{"formula": "ordered AgGaSe0.5S1.5", "sg": "C2", "case": "neutral S vacancy, site 4c at 0.25 0.23 0.29, S-rich", "xc": "r2SCAN meta-GGA", "ΔEf [eV]": 2.54}
{"formula": "Ta6CN5", "sg": "R32", "xc": "GGA-PBEsol", "N(E) within ~0.4 eV of EF [states/eV per atom]": 0.314, "Hill shear modulus [GPa]": 238.7, "Young's modulus (Voigt–Reuss–Hill average) [GPa]": 583.8, "elastic constant C11 [GPa]": 638.2, "elastic constant C12 [GPa]": 227.6, "elastic constant C13 [GPa]": 146.7}
{"formula": "AuSb2As2", "sg": "C2/m", "xc": "r²SCAN+rVV10", "free-carrier plasma frequency [eV]": 6.47, "root-mean-square Fermi velocity [×10⁵ m/s]": 11.3, "ρλ [×10⁻¹⁶ Ω m²]": 13.9, "smallest intraband plasma frequency [eV]": 3.22, "Drude plasma energy (maximum over directions) [eV]": 7.64, "electrical resistivity times electron mean free path (ρ·λ) for transport along the best axis [×10⁻¹⁶ Ω m²]": 10.2}
{"formula": "ordered InP0.25As0.25Sb0.5", "sg": "P-4m2", "xc": "WC", "wavenumber of the lowest-lying optical phonon at the Brillouin zone centre (negative if imaginary) [1/cm]": 36.22}
{"formula": "Mn3Fe3PtCo", "sg": "P4mm", "case": "+0.75% biaxial strain in the (001) plane", "xc": "GGA-PBEsol", "remark": "doubtful", "atomic volume [Å³/atom]": 11.2}
{"formula": "K3Nd(PO4)2(100) slab", "sg": "P2_1/m", "xc": "r2SCAN meta-GGA", "remark": "4f levels left out", "surface ionization potential [eV]": 4.41}
{"formula": "Cs3Mo2O6F3", "sg": "P63/mmc", "xc": "r2SCAN meta-GGA", "electron density-of-states effective mass [m0]": 19, "Nc at 300 K [per cm³]": 2e+21, "CB1–CB2 separation [eV]": 0.00, "mh [m0]": 8.8, "valence-band density-of-states effective mass [m0]": 6.8, "hole effective density of states (Nv) at 300 K [per cm³]": 4.5e+20}
{"formula": "Mg3PdGa3(20-1) slab", "sg": "C2/m", "case": "Mg-terminated, with Mg and Mg beneath", "xc": "r2SCAN meta-GGA", "mean in-plane tensile surface stress [N/m]": 0.8}
{"formula": "HfTi2N4", "sg": "Cmcm", "xc": "r²SCAN with spin–orbit coupling", "remark": "The undoped crystal's own electrons and holes change the coefficient by 10 μV/K or more up to 10²¹ per cm³ at 300 K, up to 10²¹ at 600 K and up to 10²¹ at 900 K, and the second set's often at heavier doping and lower temperature too. Those values hang on the overlap, and on giving electrons and holes the same relaxation time. r2SCAN can close a real gap. HSE06 gives these bands no gap", "ratio of c-axis electrical conductivity to relaxation time at 300 K without doping [×10¹⁸ per Ω m s]": 41, "ratio of c-axis electrical conductivity to relaxation time at 600 K without doping [×10¹⁸ per Ω m s]": 41, "ratio of c-axis electrical conductivity to relaxation time at 900 K without doping [×10¹⁸ per Ω m s]": 41}
{"formula": "Ca4BiTe2Cl", "sg": "I4/mmm", "xc": "GGA-PBEsol", "B0 [GPa]": 36}
{"formula": "Cr2FeN", "sg": "P6_3/mmc", "xc": "DFT-LDA", "formation energy [eV atom⁻¹]": -0.35}
{"formula": "amorphous silicon aluminum tantalum oxide (Al/(Si+Al+Ta) = 0.29, Ta/(Si+Al+Ta) = 0.06)", "xc": "HSE06 hybrid DFT", "remark": "a learned potential made the glass", "calculated electronic gap counting tail states [eV]": 5.552}
{"formula": "NaTaO3", "sg": "R3c", "xc": "DD-RSH-CAM with spin-orbit coupling", "calculated energy by which the lowest direct gap exceeds the band gap with the DD-RSH-CAM functional [eV]": 0.00}
{"formula": "MgZn2WN4", "sg": "I-42m", "xc": "r2SCAN meta-GGA", "remark": "signs depend on the cell's orientation", "piezoelectric coefficient d14 [pC/N]": -2.7, "piezoelectric coefficient d36 [pC/N]": -5.6}
{"formula": "divanadium phosphide", "sg": "Pnma", "xc": "r2SCAN meta-GGA", "Im ε_inter at ħω = 0.5 eV": 98, "Im ε_inter at ħω = 0.75 eV": 61, "Im ε_inter at ħω = 1 eV": 46, "Im ε_inter at ħω = 1.25 eV": 33, "Im ε_inter at ħω = 1.5 eV": 28, "Im ε_inter at ħω = 2 eV": 23}
{"formula": "Ba2BiTaO6", "sg": "C2/m", "case": "+2% uniaxial strain along [100]", "xc": "HSE06 hybrid DFT", "calculated VBM–CBM gap [eV]": 3.53, "lab value": "Ba2BiTaO6 (R-3): band gap 3.2 eV (film, 40 nm, optical absorption)"}